## MoTiCN (R3m), fixed ZrMoCN cell
LAK results
mean density of states in a window of roughly ±0.2 eV centred on E_F: 0.438 states/eV per atom
mean Fermi velocity ⟨v_F⟩: 4.490 10⁵ m/s

## Cd₆W (Fm-3m)
WC results
mean density of states in a window of roughly ±0.2 eV centred on E_F: 0.604 states/eV per atom

## Al₇Cu (Fm-3m)
DFT-PBEsol results
mean density of states in a window of roughly ±0.2 eV centred on E_F: 0.313 states/eV per atom

## Mg6RhAg2 (P-3m1), (0001) surface, 8.7 Å film
DFT-r2SCAN results
remark: doubtful
mean density of states in a window of roughly ±0.2 eV centred on E_F: 0.470 states/eV per atom

## Sc₃SeP₂ (Immm)
DFT-HSE06 results
mean density of states in a window of roughly ±0.2 eV centred on E_F: 0.234 states/eV per atom

## ordered In₀.₇₅Ga₀.₂₅Bi (I-42m), fixed In₃GaSb₄ cell
DFT-r2SCAN results
mean density of states in a window of roughly ±0.2 eV centred on E_F: 0.027 states/eV per atom

## NiPt (R-3m), -1% (11-20) biaxial strain
r2SCAN+rVV10 results
mean density of states in a window of roughly ±0.2 eV centred on E_F: 0.637 states/eV per atom
mean Fermi velocity ⟨v_F⟩: 5.373 10⁵ m/s
spin polarization P close to the Fermi level: -45.81 %
maximum site-projected spin moment: 0.963 μB
E_strain: 3.566 meV per atom
average in-plane stress (σ_xx + σ_yy)/2 (tensile > 0): -4.286 GPa
measured: unstrained Ni0.5Pt0.5 (alloy, Fm-3m): ordered moment 0.28 μB (for Ni, magnetic diffuse neutron scattering)

## ZrTi₄N₄ (I4/m), -3% (001) biaxial strain
DFT-HSE06 results
remark: doubtful: the average over energy may be far from the value at the Fermi level itself, and can even change the other way
mean density of states in a window of roughly ±0.2 eV centred on E_F: 0.393 states/eV per atom

## cubic perovskite NbBaO₃
DFT-r2SCAN results
mean density of states in a window of roughly ±0.2 eV centred on E_F: 0.251 states/eV per atom

## Zn₃Au₅ (P4/mmm)
DFT-PBEsol results
mean density of states in a window of roughly ±0.2 eV centred on E_F: 0.237 states/eV per atom

## PtGe₂ (Pnnm), uniaxial strain ∥ [001]: +3.6%, transverse dimensions constant
HSE12 results
mean density of states in a window of roughly ±0.2 eV centred on E_F: 0.278 states/eV per atom
E_strain: 10.75 meV per atom
uniaxial normal stress (compression negative): 4.793 GPa

## gamma-MoC (P-6m2)
DFT-PBEsol results
mean density of states in a window of roughly ±0.2 eV centred on E_F: 0.211 states/eV per atom
mean Fermi velocity ⟨v_F⟩: 5.693 10⁵ m/s

## NiCoB₂ (Pmn2₁)
optB86b-vdW results
mean density of states in a window of roughly ±0.2 eV centred on E_F: 0.459 states/eV per atom

## InBiO2 (R-3m), (11-20) surface, 8.4 Å film
r2SCAN+D3(BJ)-ATM results
mean density of states in a window of roughly ±0.2 eV centred on E_F: 0.255 states/eV per atom

## VWZr₂C₄ (11-20) surface (R3m), 6.3 Å thin film
r2SCAN+SOC results
mean density of states in a window of roughly ±0.2 eV centred on E_F: 0.424 states/eV per atom

## V₂Hf₃C₂N₃ (R3m)
DFT-HSE06 results
mean density of states in a window of roughly ±0.2 eV centred on E_F: 0.303 states/eV per atom